Experiment gives ScVO4 (I41/amd) an optical gap of 3.49 eV (77 K, lowest band of the luminescence excitation spectrum). At the DD-RSH-CAM level, zircon-type ScVO<sub>4</sub> shows a calculated band gap of 5.45 eV.
According to HSE06, the (11-20) surface of LiBaBi in P63/mmc (9.9 Å film) has a calculated band gap of 0.92 eV.
According to HSE06, Ho<sub>3</sub>CuGeS<sub>7</sub> in P6<sub>3</sub> (remark: 4f levels left out) has a calculated band gap of 2.81 eV.
According to rVV10, InSbS<sub>3</sub> in C2/m ((100) biaxial strain, ε = -1%) has a calculated band gap of 1.00 eV.
According to HSE06, K2UNp2Te6 in C2/m has a calculated band gap of 1.23 eV.
According to GW (G0W0 from r2SCAN), TiO(SO<sub>4</sub>) in Pnma has a calculated band gap of 4.40 eV.
At the r²SCAN level, NaPd3H2 in Cmmm shows a calculated band gap of 0.00 eV.
At the HSE06 level, YTa7O19 in P-6c2 shows a calculated band gap of 4.83 eV.
According to v2-sregTM, CdBe<sub>2</sub>S<sub>2</sub>Se in Imm2 (-1.6% uniaxial strain parallel to [100]) has a calculated band gap of 1.75 eV.
According to TASK, GaCl<sub>2</sub>F in Ama2 has a calculated band gap of 5.75 eV.
According to r²SCAN, VPt<sub>2</sub>Zn in P4/mmm has a calculated band gap of 0.00 eV.
At the GW (G0W0 from r2SCAN) level, Mg<sub>7</sub>Se<sub>5</sub>Te<sub>2</sub> in R3m shows a calculated band gap of 3.18 eV.
According to HSE06, Ga2SiO4F2 in Pnma has a calculated band gap of 6.13 eV.
At the HSE06 level, Cu<sub>3</sub>MnS<sub>4</sub> in I-42m shows a calculated band gap of 0.00 eV.
According to HSE06, HfTiN in Pmn2<sub>1</sub> has a calculated band gap of 0.00 eV.
According to HSE06, NaLi<sub>2</sub>LaAs<sub>2</sub> in P-3m1 has a calculated band gap of 1.03 eV.
At the HSE06 level, C<sub>22</sub>H<sub>34</sub>MnN<sub>6</sub>O<sub>12</sub> in P-1 shows a calculated band gap of 2.70 eV.
At the PBEsol+D3(BJ) level, AgInSnTe4 in I-4 shows a calculated band gap of 0.57 eV.
At the HSE06 level, a (11-20)-oriented surface of Ru<sub>5</sub>Ni<sub>3</sub> in P-6m2 (4.0 Å thick) shows a calculated band gap of 0.00 eV.
At the HSE06 level, Fe2Ti3Sn(PO4)6 in P1 shows a calculated band gap of 1.41 eV.
At the HSE06 level, TlNO<sub>3</sub>-II shows a calculated band gap of 4.68 eV.
At the PBEsol+DMFT level, Ni<sub>4</sub>Au<sub>2</sub>Ag<sub>3</sub> in C2/m (lattice fixed to that of Pd<sub>4</sub>Au<sub>2</sub>Ag<sub>3</sub>) shows a calculated band gap of 0.00 eV.
At the r²SCAN level, LaAgZnGe<sub>2</sub> in I-4m2 shows a calculated band gap of 0.00 eV.
At the r2SCAN+U level, CuMnO<sub>2</sub> in C2/c shows a calculated band gap of 0.79 eV.